{"compound": "HfTiCN", "space_group": "P4/mmm, tetragonal", "method": "AM05", "volume per atom [Å³ per atom]": 11}
{"compound": "ZrCl2", "space_group": "Fm-3m, cubic", "method": "PBEsol", "volume per atom [Å³ per atom]": 20, "expt.": "ZrCl2 (R3m): volume 21.33 Å³/atom (diffraction)"}
{"compound": "HfH", "space_group": "P4_2/mmc, tetragonal", "method": "r²SCAN", "volume per atom [Å³ per atom]": 12}
{"compound": "VKF3", "space_group": "P6_3/mmc, hexagonal", "method": "r²SCAN", "volume per atom [Å³ per atom]": 15, "expt.": "VKF3 (Pm-3m): volume 14.10 Å³/atom (diffraction)"}
{"compound": "MnS", "space_group": "P6_3/mmc, hexagonal", "method": "HSE06", "volume per atom [Å³ per atom]": 18, "expt.": "MnS (F-43m): volume 21.95 Å³/atom (diffraction)"}
{"compound": "TiP-type ZrAs", "space_group": "P6_3/mmc, hexagonal", "system": "pressure: 8 GPa", "method": "r²SCAN", "volume per atom [Å³ per atom]": 19, "expt.": "ZrAs (P63/mmc) at ambient pressure: volume 20.16 Å³/atom (diffraction)"}
{"compound": "BeHgS2", "space_group": "R3m, rhombohedral", "method": "PET-OMAD-S (machine-learned potential)", "volume per atom [Å³ per atom]": 19}
{"compound": "fcc Cu", "system": "ε_biax = -0.75% in the (001) plane", "method": "GFN1-xTB (tight binding)", "volume per atom [Å³ per atom]": 14, "expt.": "unstrained Cu (Fm-3m): volume 11.81 Å³/atom (diffraction)"}
{"compound": "NbTa2CN2", "space_group": "P3m1, trigonal", "method": "PBEsol", "volume per atom [Å³ per atom]": 11}
{"compound": "Li3AgBr4", "space_group": "Pm-3m", "method": "r²SCAN+D3(BJ)", "volume per atom [Å³ per atom]": 21}
{"compound": "nickeline (NiAs)", "space_group": "P63/mmc", "method": "r²SCAN", "volume per atom [Å³ per atom]": 14, "expt.": "volume 14.07 Å³/atom (diffraction)"}
{"compound": "Au2NbTi3C2", "space_group": "P3m1, trigonal", "method": "r²SCAN", "volume per atom [Å³ per atom]": 14}
{"compound": "anatase TiO2", "space_group": "I41/amd", "system": "-1% biaxial strain in the (001) plane", "method": "r²SCAN", "volume per atom [Å³ per atom]": 11, "expt.": "unstrained TiO2 (I41/amd): volume 11.37 Å³/atom (298 K, diffraction)"}
{"compound": "Ti4GeC3", "space_group": "P-43m", "method": "PBEsol", "volume per atom [Å³ per atom]": 15}
{"compound": "NaLi2PH2", "space_group": "Pmc21", "method": "r²SCAN", "volume per atom [Å³ per atom]": 13}
{"compound": "Au", "space_group": "Im-3m, cubic", "method": "PET-OMAD-S (machine-learned potential)", "volume per atom [Å³ per atom]": 17, "expt.": "Au (Fm-3m): volume 16.88 Å³/atom (293 K, diffraction)"}
{"compound": "Na2Ba2C3O9", "space_group": "Amm2, orthorhombic", "method": "r²SCAN", "volume per atom [Å³ per atom]": 15}
{"compound": "Nb2C", "space_group": "P-3m1, trigonal", "system": "pressure: 6 GPa", "method": "PBEsol", "volume per atom [Å³ per atom]": 13}
{"compound": "Si3F10", "space_group": "Cm, monoclinic", "method": "r²SCAN+D4", "volume per atom [Å³ per atom]": 15}
{"compound": "HgInAlS4", "space_group": "I-4", "method": "r²SCAN", "volume per atom [Å³ per atom]": 25}
{"compound": "TlSe-type InTlS2", "space_group": "I4/mcm, tetragonal", "method": "r²SCAN+rVV10", "volume per atom [Å³ per atom]": 25, "expt.": "InTlS2 (P63/mmc): volume 23.63 Å³/atom (diffraction)"}
{"compound": "AlCu2Mo", "space_group": "F-43m, cubic", "method": "WC", "volume per atom [Å³ per atom]": 13}
{"compound": "AlGaN2", "space_group": "P4/mmm, tetragonal", "system": "ε_biax = +1.2% in the (001) plane", "method": "PET-OMat-S (machine-learned potential)", "volume per atom [Å³ per atom]": 9}
{"compound": "BeH2B2O5", "space_group": "P1, triclinic", "method": "r²SCAN0", "volume per atom [Å³ per atom]": 9}
{"compound": "C6H3N2Cl", "space_group": "P1", "method": "r²SCAN+D4", "volume per atom [Å³ per atom]": 12}
{"compound": "Heusler SnPd2Dy", "method": "r²SCAN", "volume per atom [Å³ per atom]": 19, "expt.": "volume 18.97 Å³/atom (diffraction)"}
{"compound": "KAcThTe4S2", "space_group": "I4mm", "method": "r²SCAN+rVV10", "volume per atom [Å³ per atom]": 31}
{"compound": "PbPd5Mg2", "space_group": "P4/mmm, tetragonal", "method": "r²SCAN", "volume per atom [Å³ per atom]": 16}
{"compound": "SrCd4", "space_group": "I4/mmm", "method": "PBEsol", "volume per atom [Å³ per atom]": 26}
{"compound": "vacancy-ordered double perovskite PbCs2Cl6", "method": "r²SCAN", "volume per atom [Å³ per atom]": 33, "expt.": "volume 31.57 Å³/atom (diffraction)"}
{"compound": "Sn2GeSi", "space_group": "C2/m, monoclinic", "method": "MACE-MPA-0 (machine-learned potential)", "volume per atom [Å³ per atom]": 28}
{"compound": "TlNaO2", "space_group": "R-3m, rhombohedral", "system": "ε_biax = -1% in the (0001) plane", "method": "PBEsol", "volume per atom [Å³ per atom]": 13}